alpha-SnO (P4/nmm, #129), spin polarization neglected by r²SCAN → cell volume per atom 18 Å³/atom [lab value: SnO (P4/nmm): volume = 18.13 Å³/atom (296 K, diffraction)]
Rb2TaSBr5 (I4mm, #107) by r²SCAN → cell volume per atom 33 Å³/atom
CrHfN (P4/nmm, #129) by r²SCAN → cell volume per atom 12 Å³/atom
Fe2In3 (P-3m1, #164) by HSE06 → cell volume per atom 20 Å³/atom